| Formula | Symmetry | System | Theory | Result | experimental value |
|---|---|---|---|---|---|
| D019 Fe3Ga | - | ε_biax = +3% in the (0001) plane | PBEsol | average volume per atom 12 Å3/atom | unstrained Fe3Ga (Pm-3m): volume 12.45 Å³/atom (diffraction) |
| Sr4RuO6(11-20) surface | R-3c | - | RPBE | E_ads(C) from RPBE 3.76 eV | - |
| ordered In0.5Ga0.5Te0.5Se0.5 | P3m1 | - | r²SCAN+rVV10 shifted to the HSE06 gap | calculated E_onset − Eg 0.02 eV; photon energy at which the direct absorption coefficient reaches 10 μm⁻¹ 2.26 eV; direct absorption coefficient at 589 nm 6.3 per μm; ideal PCE at 0.5 μm absorber thickness (direct transitions only) 15.6 % | - |
| KCu(HSeO3)2Br | P2/c | - | r²SCAN+U | absolute value of the nuclear quadrupole coupling constant of copper 89.6 MHz; highest ν_NQR(Cu) 46.3 MHz; electric field gradient Vzz at H 2.75 ×10²¹ V/m²; H quadrupolar asymmetry parameter ηQ 0.14; absolute value of the nuclear quadrupole coupling constant of hydrogen 0.190 MHz; highest ν_NQR(H) 0.149 MHz | - |
| CoMn4O8 | C2/m | evaluated at temperature T = 300 K | r²SCAN+U | median group velocity of heat-carrying phonons along the direction of highest thermal conductivity 3.2 km s⁻¹; median lifetime of phonons carrying heat along the best-conducting direction 5.2 ps | - |
| Ag3InBr2F6 | C2/m | - | HSE06 | largest sphere-integrated Ag moment magnitude 0.36 μB; largest sphere-integrated Br moment magnitude 0.23 μB | - |
| ZnTi5 | P-6m2 | - | PBEsol | incompressibility 112 GPa | - |
| MgAgGa | Pmma | - | r²SCAN | imaginary part of the interband dielectric function at 0.5 eV 96; imaginary part of the interband dielectric function at 0.75 eV 55; imaginary part of the interband dielectric function at 1 eV 33; imaginary part of the interband dielectric function at 1.25 eV 20; imaginary part of the interband dielectric function at 1.5 eV 18; imaginary part of the interband dielectric function at 2 eV 25 | - |
| Er3Cu3Sb4 | I-43d | - | r²SCAN | energy offset between the first and second valence bands 0.00 eV | - |
| Ba7Ir6O19 | C2/m | - | r²SCAN shifted to the HSE06 gap | calculated E_onset − Eg 0.02 eV; photon energy at which the direct absorption coefficient reaches 10 μm⁻¹ 1.12 eV; ideal PCE at 0.5 μm absorber thickness (direct transitions only) 32.4 % | - |
| SrPdP | P213 | - | r²SCAN | plasma energy 1.17 eV; √⟨v_F²⟩ 2.55 ×10⁵ m/s; λ × ρ0 101 ×10⁻¹⁶ Ω m² | - |
| Cu3NbSe3S | R3m | mobile holes (h⁺) | HSE06 + spin-orbit coupling | maximum power factor divided by relaxation time at 300 K with a Seebeck coefficient magnitude of at least 100 μV/K 11 ×10¹⁰ W/(m K² s) | - |
| Ni3AgZn4 | R-3m | - | r²SCAN | plasma energy 6.31 eV; √⟨v_F²⟩ 6.45 ×10⁵ m/s; λ × ρ0 8.28 ×10⁻¹⁶ Ω m²; smallest principal plasma frequency 6.21 eV; plasma frequency along the direction where it is highest 6.36 eV; electrical resistivity times electron mean free path (ρ·λ) for transport along the best axis 8.12 ×10⁻¹⁶ Ω m² | - |
| VCr2Fe | F-43m | - | r²SCAN | reflectance at 450 nm 55 %; reflectance at 550 nm 56 %; reflectance at 633 nm 54 %; reflectance at 650 nm 55 % | - |
| CaCuCrSe3 | P21/m | - | r²SCAN | heat of formation -1.1 eV/atom | - |
| YCo4Zn | F-43m | - | r²SCAN + spin-orbit coupling | yttrium orbital moment m_orb for S ∥ a -0.009 μB; cobalt orbital moment m_orb for S ∥ a 0.088 μB | - |
| D8m Mo5Si3 | - | - | r²SCAN | imaginary part of the interband dielectric function at 3 eV 21; imaginary part of the interband dielectric function at 5 eV 12 | - |
| C2H5N5 | P31 | - | r²SCAN+rVV10 | average Bader volume per C atom 7.5 Å³; average Bader volume per H atom 3.9 Å³; average Bader volume per N atom 13.3 Å³ | - |
| Y3Rh9B2As | P-3m1 | - | r²SCAN | Y 4d projected DOS at the Fermi level (states/eV per Y atom) 0.035; Rh 4d projected DOS at the Fermi level (states/eV per Rh atom) 0.92; B 2p projected DOS at the Fermi level (states/eV per B atom) 0.015; As 4s projected DOS at the Fermi level (states/eV per As atom) 0.001; As 4p projected DOS at the Fermi level (states/eV per As atom) 0.014 | - |
| BaMn8O16 | P2/c | - | r²SCAN+U | energy above hull (E_hull) 0.0 meV atom⁻¹; mass density 4.93 g cm⁻³ | BaMn8O16 (hollandite): density 4.95 g/cm³ |
| La2YO3(10-11) surface | P-3m1 | - | r²SCAN+rVV10 | surface energy per unit area 1.3 J m⁻² | - |
| C15 NbCr2 | Fd-3m | - | r²SCAN | highest phonon energy ħω_max 51 meV | - |
| MgTa2Ti | P4/mmm | - | MACE-MPA-0 (machine-learned potential) | heat of formation 0.2 eV/atom | - |
| chalcopyrite AgInTe2 | - | - | r²SCAN+D3(BJ) | calculated width of the largest electronic gap close to EF 0.596 eV; calculated gap between the highest occupied and lowest unoccupied levels 0.596 eV | band gap 0.96 eV |
| Hf2Ni | I4/mcm | - | r²SCAN | hafnium phonon band centre 101 cm-1; nickel phonon band centre 173 cm-1 | - |
| Sr3CaBr6Cl2 | C2/m | - | r²SCAN+rVV10 shifted to the HSE06 gap | refractive index at 589 nm at 19° to the c axis 1.72; refractive index at 589 nm in a direction 16° from the a axis 1.75; refractive index at 589 nm for light polarized along b 1.75 | - |
| La2BiO2 | I4/mmm | F replacing O (F_O), 1-in-10 replacement | r²SCAN+D3(BJ) | substitution energy -0.6 eV | - |
| Ca3Si3O8(OH)2 | P-1 | - | r²SCAN | modulus of rigidity (G) 46.5 GPa; Young modulus 117 GPa; Poisson's ratio 0.26; mass density 2.90 g cm⁻³; bulk modulus of elasticity 79.2 GPa; elastic anisotropy (universal index) 0.92 | density 2.905 g/cm³ (rosenhahnite, single crystal, X-ray density from cell) |
| Ba2CuO2F2 | I4/mmm | - | r²SCAN and HSE06 | optical dielectric constant 3.51; ionic dielectric constant 8.67; refr. index 1.87; n_max − n_min 0.212; reflectivity below the band gap 0.092; electronic part of the polarisability (αel) 12.2 Å³ per formula unit | - |
| Pt6Cu2B | Fm-3m | - | r²SCAN | imaginary part of the interband dielectric function at 0.5 eV 151; imaginary part of the interband dielectric function at 0.75 eV 101; imaginary part of the interband dielectric function at 1 eV 39; imaginary part of the interband dielectric function at 1.25 eV 22; imaginary part of the interband dielectric function at 1.5 eV 26; imaginary part of the interband dielectric function at 2 eV 17 | - |
| As2O3 | P21 | - | r²SCAN+rVV10 | effective mass mn* for electrons 15° away from the a axis 0.83 m_0; electron effective mass at 15° from the normal to the ab plane 1.4 m_0; effective electron mass in the b direction 7.1 m_0 | - |
| Y4AgZnAl2 | R-3m | - | r²SCAN | reflectance at 450 nm 51 %; reflectance at 550 nm 50 %; reflectance at 633 nm 54 %; reflectance at 650 nm 54 % | - |